1. V2Ni3O8 (Cmce, orthorhombic): revPBE lattice constant a 5.985 Å, lattice constant b 11.572 Å, lattice constant c 8.331 Å; vs experiment: a = 5.906, b = 11.38, c = 8.24 Å (diffraction, on the paper's own axes)
2. Al2GaCu3Se6 (C2, monoclinic), arsenic-on-selenium substitution (site 4 of 6), 1 in 12: DFT-r2SCAN lattice constant a 7.897 Å, lattice constant b 11.08 Å, lattice constant c 12.54 Å, mean distance from the doped site to its 4 nearest neighbours 2.365 Å, change in volume per atom 0.107 %